Calculations on CdMgTe<sub>4</sub>Zn<sub>2</sub> (space group I-42m, tetragonal) with HSEsol yield a calculated direct band gap of 2.16 eV, a bandgap calculated with spin–orbit coupling (SOC) of 1.86 eV, a density of 5.27 g cm⁻³ and a formation energy with respect to competing phases of 15 meV/atom.
Calculations on CaP<sub>2</sub>Si (space group I-42d, tetragonal) with HSEsol yield a calculated direct band gap of 2.12 eV, a density of 2.56 g cm⁻³ and a formation energy with respect to competing phases of 38 meV/atom.
With HSE06 hybrid DFT, we obtain for F<sub>4</sub>MnSn (space group C2/c, monoclinic) a calculated direct band gap of 4.05 eV and a bandgap calculated with spin–orbit coupling (SOC) of 4.02 eV.
With HSE06 hybrid DFT, we obtain for K<sub>3</sub>NaNp<sub>2</sub>Se<sub>6</sub> (space group C2/m, monoclinic) a calculated direct band gap of 2.35 eV.
Calculations on Ba2Mg2As2O (space group P63/mmc) with r2SCAN+rVV10 yield a calculated direct band gap of 1.74 eV.
Calculations on Cr<sub>2</sub>Mg<sub>2</sub>O<sub>7</sub> (space group P-1, triclinic) with HSE06 hybrid DFT yield a calculated direct band gap of 1.81 eV.
Calculations on barium dititanate (BaTi<sub>2</sub>O<sub>5</sub>) (space group Pnma, orthorhombic) with GW (G₀W₀@r2SCAN) yield a calculated direct band gap of 5.22 eV, a quasiparticle renormalization factor Z at the VBM of 0.75, a quasiparticle weight at the conduction band minimum of 0.75, a bandgap calculated with spin–orbit coupling (SOC) of 5.02 eV and a calculated smallest direct gap including spin–orbit coupling (SOC) of 5.21 eV. When BaTi2O5 (C2) is measured, the band gap is 3.4 eV (single crystal, optical absorption edge).
With HSE06 hybrid DFT, we obtain for Cs<sub>3</sub>B<sub>3</sub>O<sub>4</sub>(OH)<sub>4</sub>·2H<sub>2</sub>O (space group Cmc2<sub>1</sub>, orthorhombic) a calculated direct band gap of 6.16 eV and a bandgap calculated with spin–orbit coupling (SOC) of 6.11 eV.
With HSE06 hybrid DFT, we obtain for HgI<sub>6</sub>Tl<sub>2</sub>U (space group P1, triclinic) a calculated direct band gap of 2.39 eV.
With HSE06 hybrid DFT, we obtain for zinc indium selenide (ZnIn<sub>2</sub>Se<sub>4</sub>) (space group Fd-3m, cubic) a calculated direct band gap of 1.32 eV and a bandgap calculated with spin–orbit coupling (SOC) of 1.13 eV. Measurements on ZnIn2Se4 (I-4) find a band gap of 1.82 eV. Measurements on ZnIn2Se4 (alloy, I-42m) find a smallest direct gap of 1.82 eV.
With HSE06 hybrid DFT, we obtain for NaCmPo<sub>2</sub> (space group R-3m, rhombohedral) a calculated direct band gap of 1.60 eV.
With r2SCAN+U+rVV10, we obtain for MnSe2O7 (space group C2/c) a calculated direct band gap of 2.21 eV and a bandgap calculated with spin–orbit coupling (SOC) of 2.21 eV.